Calculated properties

CsSe3TbZn (No. 63), H interstitial defect (H_i), at the chemical potential limit most favorable to the defect
functional: r2SCAN+rVV10 with HSE06 band edges
formation energy with Fermi level at valence band top (charge +1): 0.52 eV
formation energy with Fermi level at valence band top (charge 0): 2.67 eV
formation energy with Fermi level at valence band top (charge -1): 3.92 eV

La2NbO6Rb (No. 12), evaluated at temperature T = 300 K
functional: r2SCAN
cubic forces at classical thermal displacements percent of harmonic: 15
four phonon percent of heat carrying phonons scattering: 4
tunnelling percent of conductivity: 11

ScPtAl2 (Cmcm)
functional: r2SCAN with the coupling to phonons
Sommerfeld coefficient γ in r2SCAN: 4.79 mJ/(mol K²)

titanium trisulfide (No. 11), Mn substituting for S (Mn_S) (site 1 of 3), on 1 of 24 sublattice sites
functional: DD-PBE0
remark: doubtful
calculated widest gap near the Fermi level: 0.297 eV
experiment: undoped TiS3 (P21/m): optical gap 1.0 eV (rounded literature value)

Au2Ga3Y2 (No. 12)
functional: r2SCAN
absorption of a small sphere in water (400 to 700 nm): 17 μm²/μm³
absorption of a small sphere in water (700 to 1350 nm): 5.2 μm²/μm³

Se4TeZn5 (No. 119), Zn-site vacancy (V_Zn), 4e (0, 0, 0.19)
functional: r2SCAN with HSE06 band edges
remark: further charges may be stable
zero phonon line (electron capture at charge -1): 0.88 eV
relaxation energy (electron capture at charge -1): 0.24 eV
mean phonon energy (electron capture at charge -1): 21 meV
lower bound on the Huang Rhys factor (electron capture at charge -1): 11.3
classical barrier to nonradiative capture (electron capture at charge -1): 0.42 eV
emission peak if radiative (electron capture at charge -1): 0.64 eV

S8SnTiV2 (No. 10)
functional: rVV10
remark: without LO-TO splitting
highest zone-center phonon: 346 cm-1

AgMg5Zn2 (No. 69), neutral Mg-site vacancy (V_Mg) (14-fold site), calculated in a cell of 32 atoms
functional: r2SCAN
density of states within about 0.4 eV of the Fermi level: 0.305 states/eV per atom